First-principles data

crystal  symmetry  case  method  remark  result  observed
SrWO$_{4}$  I4$_{1}$/amd  -  DFT (PBE)  -  density 5.33 g/cm³; formation energy ΔE$_{cp}$ relative to the most competing phases 17 meV per atom; atomisation energy per atom 6.42 eV atom⁻¹  SrWO4 (scheelite, I41/a): density = 6.35 g/cm³ (calculated from X-ray cell)
wurtzite CdS  -  -  DFT (PBEsol)  -  lowest zone-centre optic mode frequency (negative when imaginary) 44.15 cm-1; Tr(κ$_{L}$)/3 at room temperature 13.75 W/(m·K); phonon thermal conductivity κ$_{ph}$ in the plane normal to c at room temperature 13.39 W/(m·K); lattice thermal conductivity in the c direction at room temperature 14.47 W/(m·K); mean phonon thermal conductivity κ$_{ph}$ at room temperature, excluding phonon-isotope scattering 14.48 W/(m·K)  thermal conductivity = 20 W/(m K) (283 K, handbook value), thermal conductivity = 14 W/(m K) (greenockite, in the basal plane), thermal conductivity = 0.2 W/(cm K), or 20 W/(m K) (wurtzite, along c)
B1 CaS  -  -  revPBE  -  electron effective mass m* 0.45 m0  -
Yb7Pb3H2  I4/mmm  -  DFT (r2SCAN)  -  density 10.12 g/cm³; formation energy ΔE$_{cp}$ relative to the most competing phases 55 meV per atom; atomisation energy per atom 2.89 eV atom⁻¹; density of states at the Fermi energy 1.00 per eV per atom  -
RbTlCa2F6  Fm-3m  -  DFT (r2SCAN)  -  density 4.57 g/cm³; formation energy ΔE$_{cp}$ relative to the most competing phases 21 meV per atom; atomisation energy per atom 4.72 eV atom⁻¹  -
NaLa$_{2}$H$_{2}$S$_{2}$  R$\bar{3}$m  (01$\bar{1}$5) surface  DFT (r2SCAN)  -  surface energy 0.49 J m-2  -
TiPtSi  F$\bar{4}$3m  on the lattice of HfPtSi  vdW-DF-cx  -  theoretical direct band gap 1.633 eV  -
TiVC$_{2}$  P4/mmm  -  DFT (r2SCAN)  -  electronic DOS in a window of about ±0.2 eV centered on the Fermi energy 0.408 states/eV per atom; average Fermi velocity 4.595 10⁵ m/s; VRH shear modulus G 217.9 GPa; Hill Young's modulus E$_{H}$ 522.9 GPa; elastic modulus C$_{11}$ 569.1 GPa; elastic modulus C$_{12}$ 167.0 GPa  -
WTe$_{2}$  Pnma  -  r2SCAN+D4  -  density 9.15 g/cm³; formation energy ΔE$_{cp}$ relative to the most competing phases -70 meV per atom; density of states at the Fermi energy 0.13 per eV per atom  WTe2 (Pmn21): density = 9.43 g/cm³
Pb$_{2}$TeO$_{5}$  C2/c  -  DFT (PBE)  -  density 8.32 g/cm³; formation energy ΔE$_{cp}$ relative to the most competing phases -78 meV per atom; atomisation energy per atom 4.09 eV atom⁻¹  density = 8.806 g/cm³ (ottoite, calculated from X-ray cell)
Sr3Cu2S2F4  I4/mmm  -  optB86b-vdW  -  E$_{form}$ -2.72 eV atom⁻¹  -
CsCoSn$_{4}$  I4/mcm  (001) surface, no spin  DFT (PBE)  -  surface energy 0.21 J m-2  -
Li3BN2  I-42d  -  hybrid DFT (HSE06)  -  theoretical direct band gap 4.56 eV  -
Rb$_{3}$V$_{5}$O$_{14}$  P31m  -  r2SCAN+rVV10  -  static ε$_{r}$ 17.2  -
hcp Re  P6$_{3}$/mmc  at 7.5 GPa  optB88-vdW  -  cell volume per atom 14.7 Å³/atom  Re (P63/mmc) at ambient pressure: volume = 14.71 Å³/atom (diffraction)
B2 MgY  Pm-3m  +2.4% uniaxial strain along [110]  MEAM (force field)  -  lowest zone-centre optic mode frequency (negative when imaginary) 146.7 cm-1  -
SrNi$_{2}$GeSi  I4mm  -  DFT (PBEsol)  -  density 6.08 g/cm³; density of states at the Fermi energy 0.62 per eV per atom  -
2H-CuAlO$_{2}$  P6$_{3}$/mmc  -  r2SCANh  -  cell volume per atom 9.8 Å³/atom  volume = 9.99 Å³/atom (diffraction)
FeF$_{2}$·2H$_{2}$O  C2/m  -  r2SCAN+rVV10  -  cell volume per atom 8.4 Å³/atom  -
HgMoF6  R-3  element: Li  r2SCAN+U  -  mean binding energy of lithium in the interstices 3.80 eV atom⁻¹; average Li intercalation voltage 3.80 V; volumetric swelling on lithium uptake 27.5 %; incorporated Li content x (atoms/f.u.) 2; decomposition energy after filling with lithium (negative if stable) 80 meV per atom  -
YScSe$_{3}$  Pnma  -  r2SCAN+rVV10  -  E$_{form}$ -2.08 eV atom⁻¹  -
MgZn$_{2}$S$_{3}$  P3m1  -  DFT (PBEsol)  -  directional harmonic mean hole mass ⟨1/m$_{h}$*⟩⁻¹ 0.423 m0  -
LiAl7Si2N10  P21  -  r2SCAN, averaged at 300 K  -  average hole effective mass 3.06 m0  -
orthorhombic AgGaSe$_{2}$  -  -  DFT (PBE)  -  cell volume per atom 25.8 Å³/atom  AgGaSe2 (I-42d): volume = 24.26 Å³/atom (diffraction)
RbCoF$_{4}$  Aem2  -  r2SCAN+U  -  cell volume per atom 15.4 Å³/atom  -
Tl$_{5}$Se$_{2}$Cl  I4/mcm  -  r2SCAN+rVV10  -  density 8.66 g/cm³; formation energy ΔE$_{cp}$ relative to the most competing phases 5 meV per atom; atomisation energy per atom 2.94 eV atom⁻¹  -
Li$_{2}$BeCl$_{4}$  I$\bar{4}$  -  r2SCANh  -  E$_{form}$ -1.90 eV atom⁻¹  Li2BeCl4 (phase not stated): formation enthalpy = -1320 kJ/mol, or -1.9544 eV/atom (298 K)
LuOI  Pmmn  -  r2SCAN+rVV10  -  magnetic moment per atom 0.00 Bohr magnetons per atom  -
Li$_{7}$CuFe$_{2}$O$_{10}$  P$\bar{1}$  -  r2SCAN+U  the magnetic order is undecided  maximum local magnetic moment 2.54 μ_B; spontaneous magnetization 0.14 T; energy of the lowest non-ferromagnetic order relative to the ferromagnetic state -3 meV per magnetic atom  -
beta-BaZn$_{2}$P$_{2}$  -  -  PET-OMAD-S (machine-learned potential)  -  cell volume per atom 20.5 Å³/atom  volume = 21.37 Å³/atom (diffraction)
SrNi$_{2}$Ge$_{2}$  I4/mmm  -  DFT (PBEsol)  -  bulk elastic modulus 81 GPa  -
CsAu  Pm$\bar{3}$m  at 4.5 GPa  LDA+SOC  -  cell volume per atom 28.7 Å³/atom  CsAu (Pm-3m) at ambient pressure: volume = 38.71 Å³/atom (diffraction)